Simulation summary

C14H20MnN2O10 [P-1, triclinic] was studied in rVV10, where its computed energy band gap equals 1.46 eV.
V3PdSb3 [P3] was studied in r2SCAN+rVV10, where its computed energy band gap equals 0.00 eV.
Within TASK, MgLu2SiO6 [I4/m, tetragonal] is found to have a computed energy band gap of 5.52 eV.
Within HSE06, SmTeI [Pmmn, orthorhombic] (remark: 4f levels left out) is found to have a computed energy band gap of 2.05 eV.
the nickel tin vanadium oxide NiSn3V16O48 [P1, triclinic] was studied in HSE06, where its computed energy band gap equals 2.33 eV.
Within HISS, the tantalum antimonide TaSb4 [C2/c, monoclinic] (lattice parameters set to VSb4 values) (remark: doubtful: it relaxed to a cell whose proportions differ from the given one's by over 8%) is found to have a computed energy band gap of 0.00 eV.
Within r2SCAN, NbNiRhCu intermetallic [I-4m2, tetragonal] is found to have a computed energy band gap of 0.00 eV.
2H-zinc sulfide was studied in QSGW, where its computed energy band gap equals 4.37 eV. Experiment gives it a band gap of 3.91 eV (2H, 2 K, gap at Gamma).
C14H10F6N2 [P-1, triclinic] was studied in HSE06, where its computed energy band gap equals 4.08 eV.
NaYPd6O8 [Pm-3] was studied in HSE06 with spin-orbit coupling, where its computed energy band gap equals 0.39 eV.
PbVO3Cl [Pnma] (on the r2SCAN+rVV10 structure) was studied in CAM-B3LYP, where its computed energy band gap equals 6.08 eV. As measured, it has a band gap of 2.25 eV (powder, diffuse reflectance).
Within HSE06, Au3Ga2B [Pmm2] (on the lattice of Ir3Ga2B) is found to have a computed energy band gap of 0.00 eV.
Within HSE06, Li2B3O4N [I-4m2, tetragonal] is found to have a computed energy band gap of 6.93 eV.
Within AM05, Pb2HfZrO6 [Fm-3m] (on the lattice of Pb2HfTiO6) is found to have a computed energy band gap of 2.43 eV.
Within DSH, KRhSe2 [R-3m] is found to have a computed energy band gap of 2.00 eV.
Within SCAN+rVV10, the silver copper bismuth selenide AgCuBi2Se4 [I-4, tetragonal] (P = 4 GPa) is found to have a computed energy band gap of 0.43 eV.
Within HSE06, the titanium vanadium oxide TiVO4 [Pmc2_1, orthorhombic] (lattice parameters set to NbVO4 values) (remark: doubtful) is found to have a computed energy band gap of 2.57 eV.
Cu2CoSiS4 [Pc] was studied in r2SCAN+rVV10 (remark: not the ground state), where its computed energy band gap equals 0.65 eV.
Within HSEsol, Mg3CrN4 [C2/m] is found to have a computed energy band gap of 2.22 eV.
Cm2O2Se [P-3m1, trigonal] was studied in HSE06, where its computed energy band gap equals 2.89 eV.
Within PBEsol, TaSn2 [P6222] is found to have a computed energy band gap of 0.00 eV.
Within B3LYP, Ce3Ga3Ge2O10S3 [P-62c, hexagonal] (using the r²SCAN-relaxed structure) is found to have a computed energy band gap of 3.30 eV.
Within optB86b-vdW, Ti4TaCo3 intermetallic [P4/mmm, tetragonal] is found to have a computed energy band gap of 0.00 eV.
Within HSE06, a random alloy of B0.923In0.077P [F-43m, cubic] is found to have a computed energy band gap of 1.79 eV.